## GdAlO3 perovskite
r²SCAN results
compliances at 0 K (S11): 4.18 1/TPa
compliances at 0 K (S22): 3.92 1/TPa
compliances at 0 K (S33): 3.27 1/TPa
compliances at 0 K (S12): -1.18 1/TPa
compliances at 0 K (S13): -0.82 1/TPa
compliances at 0 K (S23): -1.14 1/TPa

## WSeTe (C2/m, no. 12), -1% (100) biaxial strain
vdW-DF-cx results
density of states within about 0.2 eV of the Fermi level: 0.268 states/eV per atom
energy relative to the unstrained cell: 2.933 meV/atom
mean in-plane stress, positive in tension: -2.005 GPa

## SrCaPCl (P3m1, no. 156)
MS2 results
theoretical smallest direct gap: 2.431 eV

## C14H26AuF6N10Ni2O4P (P-1, no. 2)
r2SCAN+rVV10 results
hole mass (at 12° from a): 5.5 m_e
hole mass (at 15° from the normal to the ac plane): 9.2 m_e

## 6R-CaSi2(11-20) slab (R-3m, no. 166), t_film = 7.7 Å
HSE06 results
theoretical band gap: 0.0 eV
experiment: bulk CaSi2 (6-layer polytype, R-3m): band gap = 0 eV (metallic, no gap)

## Sc3CrRu4 (P4/mmm)
r²SCAN results
mean Bader charge (Sc): 1.47 e
mean Bader charge (Cr): 0.82 e
mean Bader charge (Ru): -1.31 e

## Sr5MnS6 (C2/m)
r2SCAN+rVV10 results
energy above hull: 72 meV/atom
cohesive energy: 4.82 eV/atom
density: 3.72 g/cm³

## P-3m1 ZrTe2(0001) on P4/nmm ZrSiS(001)
r2SCAN+rVV10 results
work of separation: 0.336 J/m²
shortest distance across: 3.59 Å
contact potential: 0.262 eV

## half-Heusler NbIrGe (F-43m), +1.5% uniaxial strain along [111]
r2SCAN50 results
theoretical smallest direct gap: 4.400 eV

## HfTaC2 (P4/mmm, no. 123)
r²SCAN results
bulk modulus: 293 GPa

## AgHgCl (Pmn21, no. 31)
r2SCAN+rVV10 results
field gradient's asymmetry (Ag): 0.76
field gradient Vzz (Cl): 6.43 ×10²¹ V/m²
field gradient's asymmetry (Cl): 0.13
quadrupole coupling size (Cl): 12.7 MHz
highest NQR line (Cl): 6.37 MHz

## Zn(N3)2 (C2, no. 5)
r²SCAN results
energy above hull: 415 meV/atom
cohesive energy: 3.92 eV/atom
density: 2.52 g/cm³